First-principles data

Crystal & Symmetry & System & Theory & Remark & Result & observed \\
\hline
MnI2 & C2/m & - & HSEsol & - & maximum site-projected spin moment 4.522 μ_B & MnI2 (CdI2 type, P-3m1): ordered moment = 4.6 μB (for Mn, helimagnetic phase) \\
Al$_3$N$_2$Sb & P3m1 & - & PBEsol & - & formation enthalpy -0.78 eV per atom & - \\
NaMgSb & P4/nmm & - & r2SCAN+rVV10 & - & computed smallest direct band-gap energy E$_g$,dir 1.61 eV & - \\
SnZnS$_2$ & P-4m2 & - & PBEsol & - & formation enthalpy -0.39 eV per atom & - \\
Sr$_6$Sn$_2$OF & Fm-3m & - & r2SCAN & - & crystallographic density D$_x$ 4.77 g/cc; energy above the convex hull of competing phases 111 meV/atom; E$_{coh}$ 3.70 eV per atom; total density of states (TDOS) at E$_F$ 0.43 per eV per atom & - \\
chlorine nitrate & P2$_1$ & - & r2SCAN+D4 & - & volume per atom 16.4 Å³/atom & - \\
TiTc$_3$ & Fm-3m & - & r2SCAN & - & crystallographic density D$_x$ 9.77 g/cc; energy above the convex hull of competing phases 56 meV/atom; E$_{coh}$ 6.13 eV per atom; total density of states (TDOS) at E$_F$ 0.70 per eV per atom & - \\
AlB2-type ytterbium disilicide & - & - & r2SCAN & - & net spin moment 0.00 μB/atom & - \\
hexagonal lanthanum oxysulphide & - & biaxially strained by +1.5% in the (0001) plane & PBEsol & - & electron effective mass 0.94 m0 & - \\
dilithium sulfide & P4/nmm & - & time-dependent LDA & - & energy of the dominant peak in the electron energy-loss spectrum from time-dependent DFT 16.9 eV & - \\
Ru$_2$TiGe & Fm-3m & - & PBE & - & crystallographic density D$_x$ 9.53 g/cc; energy above the convex hull of competing phases -166 meV/atom; E$_{coh}$ 6.31 eV per atom; total density of states (TDOS) at E$_F$ 0.03 per eV per atom & - \\
TaVCoB$_5$ & R-3m & - & r2SCAN & - & crystallographic density D$_x$ 8.53 g/cc; energy above the convex hull of competing phases 77 meV/atom; E$_{coh}$ 6.62 eV per atom; total density of states (TDOS) at E$_F$ 0.35 per eV per atom & - \\
MgZnO$_2$ & P3m1 & - & HSE06@PBE & - & computed direct band gap 3.588 eV & MgZnO2 (alloy, P63mc): band gap = 4.5 eV (film) \\
BiSbTe$_3$ & R3m & ultrathin sheet, 1-layer & PET-MAD-S 1.6+D3(BJ) (machine-learned potential) & - & cleaving energy 0.35 J m⁻² & - \\
BeAlCrO4 & C2/m & - & PBE & - & formation enthalpy -2.51 eV per atom & - \\
Zr$_2$SiAs$_3$ & P-4m2 & - & r2SCAN & - & r2SCAN electron-phonon resistivity at room temperature in the lowest-resistivity direction 22.57 micro-ohm cm; resistivity anisotropy ρ$_{max}$/ρ$_{min}$ (r2SCAN) 6.56; r2SCAN electron-phonon resistivity at 77 K in the Ziman approximation 4.36 micro-ohm cm; temperature coefficient of resistivity (TCR) due to electron-phonon scattering at room temperature, calculated with r2SCAN 0.371 % per K; Drude relaxation time at room temperature 10.7 fs; plasma energy ħω_p (r2SCAN) 3.80 eV & - \\
GaBAsSb & R3m & biaxially strained by +1.6% in the (0001) plane & r2SCAN & - & strain component in the direction normal to (0001) -0.502 % & - \\
Mg2Si & Fm-3m & - & PBEsol & - & minimum optical phonon frequency ω$_{min}$ at the Γ point (imaginary modes negative) 260.8 cm-1; Tr(κ$_L$)/3 at room temperature 10.40 W m-1 K-1; isotropic average of the lattice thermal conductivity tensor at room temperature in the absence of isotopic disorder 11.02 W m-1 K-1 & thermal conductivity = 7.92 W/(m K) (300 K, measured total) \\
DyOI & P4/nmm & - & PBE & - & crystallographic density D$_x$ 6.29 g/cc; energy above the convex hull of competing phases -112 meV/atom & - \\
calcium bromide iodide & Pnma & - & r2SCAN+rVV10 & - & computed smallest direct band-gap energy E$_g$,dir 4.41 eV & - \\
Zr3Ti3WSb2 & P-62m & - & r2SCAN & the magnetic order is undecided & maximum magnetic moment on an individual atom 0.46 μ_B; magnetization 0.00 T; absolute DOS spin polarization at E$_F$ 0.0 %; E(lowest non-FM order) − E(FM) -4 meV per magnetic atom & - \\
CaPd$_2$Ge$_2$(100) & I4/mmm & 4.3-Å-thick slab & r2SCAN & - & average DOS within approximately ±0.2 eV of the Fermi level 0.684 states/eV per atom & - \\
GdRh2GeSi & I4mm & - & r2SCAN & - & crystallographic density D$_x$ 9.06 g/cc; energy above the convex hull of competing phases -6 meV/atom; E$_{coh}$ 5.75 eV per atom; total density of states (TDOS) at E$_F$ 0.28 per eV per atom & - \\
orthorhombic rhodium monosilicide & - & wavelength: 800, thickness: 10 & PBEsol & - & CIELAB chroma C*$_{ab}$ 4; flat-surface solar absorptance 55 %; daylight transmittance at a film thickness of 10 nm 22 %; energy width of the hyperbolic regime 0.19 eV; reflectance contrast between polarisations at 800 nm 8 points & - \\